DFT results

compound & symmetry & expt. & theory & V/N [A^3/atom] \\
\hline
rock-salt sodium fluoride & Fm$\bar{3}$m, #225 & volume 12.49 Å³/atom (341 K, diffraction) & r2SCAN+rVV10 & 11.9 \\